First-principles data

r2SCAN+rVV10 run on Ga2(SO4)(TeO3)(OH)2 (P21/m) finished: hole mass (at 20° from the normal to the bc plane) = 4.9 m_e, hole mass (at 20° from c) = 12 m_e, hole mass (along b) = 25 m_e
DFT-r2SCAN run on TlSc2F7 (Cmmm) finished: energy above hull = 0.0 meV/atom, cohesive energy = 5.45 eV/atom, density = 4.95 g/cm³, formation energy with spin-orbit coupling = -3.800 eV/atom
DFT-r2SCAN run on CaBi2PdO6 (R3), 300 K finished: median free path (heat carriers) = 14 nm, median speed (heat carriers) = 2.1 km/s, median lifetime (heat carriers) = 6.0 ps
DFT-r2SCAN run on La6CuNi3 (Amm2) finished: density of states within about 0.4 eV of the Fermi level = 1.043 states/eV per atom, highest zone-centre vibration of the computed cell = 118.4 cm⁻¹
r2SCAN with HSE06 band edges run on Ga2GeO5 (Cmcm), Si-on-Ga substitution, Δμ at the growth limit of lowest defect ΔHf finished: formation energy with Fermi level in mid gap = -0.04 eV
r2SCAN + spin-orbit coupling run on BaAu2 (P6/mmm) (remark: The undoped crystal's own electrons and holes change the coefficient by 10 μV/K or more up to 10²¹ per cm³ at 300 K, up to 10²¹ at 600 K and up to 10²¹ at 900 K, and the second set's often at heavier doping and lower temperature too. Those values, of which some even have their sign reversed, hang on the overlap, and on giving electrons and holes the same relaxation time. r2SCAN can close a real gap. HSE06 gives these bands no gap) finished: undoped carriers of each sign (300 K) = 1.9e+21 per cm³, undoped carriers of each sign (600 K) = 2e+21 per cm³, undoped carriers of each sign (900 K) = 2e+21 per cm³
r2SCAN+U run on CsNpGeI6 (C2) finished: energy above hull = 25 meV/atom, density = 4.25 g/cm³
r2SCAN+rVV10 run on P4/mmm TaRu(101) on F-43m GaP(110) (remark: this method failed a lab check: work of separation) finished: work of separation = 2.78 J/m²
r2SCAN + spin-orbit coupling run on BaZn3V2O8(OH)2 (R-3m), holes finished: Seebeck coefficient at 300 K (doping 1e+18 per cm³) = 699 μV/K, Seebeck coefficient at 300 K (doping 1e+19 per cm³) = 501 μV/K, Seebeck coefficient at 300 K (doping 1e+20 per cm³) = 305 μV/K, Seebeck coefficient at 300 K (doping 1e+21 per cm³) = 122 μV/K
DFT-r2SCAN run on CsKPdH4 (I-4m2) finished: theoretical least direct gap = 2.91 eV
PET-OMat-S (machine-learned potential) run on BaAgSiGe2 (I4mm) finished: formation energy = -0.29 eV per atom
DFT-r2SCAN run on LiMg4PdAu2 (R-3m) finished: interband ε2 (0.5 eV) = 110, interband ε2 (0.75 eV) = 66, interband ε2 (1 eV) = 46, interband ε2 (1.25 eV) = 21, interband ε2 (1.5 eV) = 13, interband ε2 (2 eV) = 6.2
TM run on Sc3Zn2In (P4/mmm) finished: density of states within about 0.2 eV of the Fermi level = 0.742 states/eV per atom
DFT-r2SCAN run on α-TeO2 (P41212) finished: bulk modulus = 40 GPa; vs expt.: bulk modulus 45.3 GPa (single crystal, 303 K, resonant ultrasound spectroscopy)
DFT-PBEsol run on Fe5WSi4(1 1 0) slab (P4/mmm), 5.8 Å thin film finished: mean distance to the nearest neighbour = 2.353 Å, distance between the film's outermost nuclei = 4.102 Å, shortest distance between two atoms = 2.300 Å
DFT-r2SCAN run on V3TiC2Ge2 (P3m1) finished: density = 6.353 g/cm³, mean distance to the nearest neighbour = 2.191 Å, lattice constant a = 3.020 Å, lattice constant c = 12.24 Å, mean distance from the V site to its 3 nearest neighbours = 2.042 Å